Computed values

HSE06 + SOC run on ZnPd₂PtO₆ (space group Cmmm), mobile holes (h⁺) finished: maximum PF/τ at 300 K with a Seebeck coefficient of at least 100 μV/K in magnitude = 21 ×10¹⁰ W/(m K² s)
r2SCAN+rVV10 run on C₄H₈N₂O₃ (space group P2₁) finished: 2p orbital population per N atom (occupied states) = 4.1, occupied N 2p band center relative to the valence band maximum = -6.09 eV
r2SCAN + SOC run on ilmenite-type ZnSiO₃ (space group R-3), mobile electrons finished: Seebeck coefficient (1e+18 cm⁻³ doping, 300 K) = -364 μV/K, Seebeck coefficient (1e+19 cm⁻³ doping, 300 K) = -178 μV/K, Seebeck coefficient (1e+20 cm⁻³ doping, 300 K) = -52 μV/K
r²SCAN run on Ba₂InAlO₅ (space group Imma) finished: cell volume per atom = 15.3 Å3/atom; vs experimental value: Ba2InAlO5 (P63/mmc): volume = 15.78 Å³/atom (diffraction)